With PBEsol+DMFT, we obtain for Ni12In2AlGa in No. 139 (-2.4% equibiaxial strain in (001), other strain components zero) an electronic heat capacity coefficient γ of 82.16 mJ/(mol K²).
With PBEsol+DMFT, we obtain for Ni2N (dinickel nitride) in No. 60 (using the Mn2N cell parameters) an electronic heat capacity coefficient γ of 9.675 mJ/(mol K²).
When unstrained PrNi5 (hexagonal, P6/mmm) is measured, the Sommerfeld coefficient is 40.02 mJ/(mol K²). With PBEsol+DMFT, we obtain for PrNi5 in No. 191 (+0.8% (0001) biaxial strain) an electronic heat capacity coefficient γ of 36.846 mJ/(mol K²).
Calculations on a (001)-oriented Hf2TiN2 surface in No. 12 (5.6 Å thick layer) with PBEsol+DMFT yield an electronic heat capacity coefficient γ of 6.430 mJ/(mol K²).
Calculations on TiHfNbC3 in No. 44 with PBEsol+DMFT yield an electronic heat capacity coefficient γ of 4.182 mJ/(mol K²).
With PBEsol+DMFT, we obtain for Ba2CoAgN in P4/mmm an electronic heat capacity coefficient γ of 26.035 mJ/(mol K²).
As measured, unstrained NbN (phase not stated) has a Sommerfeld coefficient of 2.6 mJ/(mol K²) (low-temperature specific heat). Calculations on WC-type niobium nitride (NbN) (-1% (10-10) biaxial strain) with PBEsol+DMFT yield an electronic heat capacity coefficient γ of 0.362 mJ/(mol K²).
With PBEsol+DMFT, we obtain for MoAl2 in Cmmm an electronic heat capacity coefficient γ of 6.201 mJ/(mol K²).
With PBEsol+DMFT, we obtain for WMoIr2Co4 in No. 38 (-1% (001) biaxial strain) an electronic heat capacity coefficient γ of 24.992 mJ/(mol K²).
With PBEsol+DMFT, we obtain for MgTi2C in No. 160 an electronic heat capacity coefficient γ of 7.012 mJ/(mol K²).
Calculations on La2NiAs in Pnma with PBEsol+DMFT yield an electronic heat capacity coefficient γ of 7.068 mJ/(mol K²).
Calculations on VMo2CrO6 in No. 146 (at a pressure of 2 GPa) with PBEsol+DMFT yield an electronic heat capacity coefficient γ of 15.21 mJ/(mol K²).
Calculations on a (10-11) film of Ti3In2 (about 8 Å thick ({411} on the underlying cubic axes), with Tl for the outermost In) with PBEsol+DMFT yield an electronic heat capacity coefficient γ of 22.230 mJ/(mol K²).
With PBEsol+DMFT, we obtain for SrNiZnGe2 in No. 22 an electronic heat capacity coefficient γ of 5.540 mJ/(mol K²).
With PBEsol+DMFT, we obtain for a (001)-oriented Cr3Co surface in No. 63 (4.0 Å thick layer) an electronic heat capacity coefficient γ of 31.504 mJ/(mol K²).
With PBEsol+DMFT, we obtain for TaCr2 in Fd-3m an electronic heat capacity coefficient γ of 8.856 mJ/(mol K²).
In experiments on Mo3P (I-42m), the Sommerfeld coefficient is 10.32 mJ/(mol K²) (by heat capacity, on a polycrystal). With PBEsol+DMFT, we obtain for Mo3P (trimolybdenum phosphide) in No. 223 (using the V3P cell parameters) an electronic heat capacity coefficient γ of 4.552 mJ/(mol K²).
In the lab, NiSi (Pnma) shows a Sommerfeld coefficient of 1.73 mJ/(mol K²). Calculations on MnP-type NiSi in Pnma with PBEsol+DMFT yield an electronic heat capacity coefficient γ of 1.174 mJ/(mol K²).
With PBEsol+DMFT, we obtain for Fe4TiSi3 in No. 123 an electronic heat capacity coefficient γ of 3.616 mJ/(mol K²).
With PBEsol+DMFT, we obtain for VSe2 in P42/mnm an electronic heat capacity coefficient γ of 11.472 mJ/(mol K²).
Calculations on the (0001) face of NiSe (nickel selenide) in No. 176 (5.6 Å thick layer) with PBEsol+DMFT yield an electronic heat capacity coefficient γ of 5.916 mJ/(mol K²).
Calculations on CrMn2Co in No. 225 (+2.4% (110) biaxial strain) with PBEsol+DMFT yield an electronic heat capacity coefficient γ of 103.44 mJ/(mol K²).
With PBEsol+DMFT, we obtain for RuIr in No. 51 an electronic heat capacity coefficient γ of 4.348 mJ/(mol K²).
With PBEsol+DMFT, we obtain for Fe2AgGa3 in P4/mmm (on the lattice of Fe2AgAl3) an electronic heat capacity coefficient γ of 23.688 mJ/(mol K²).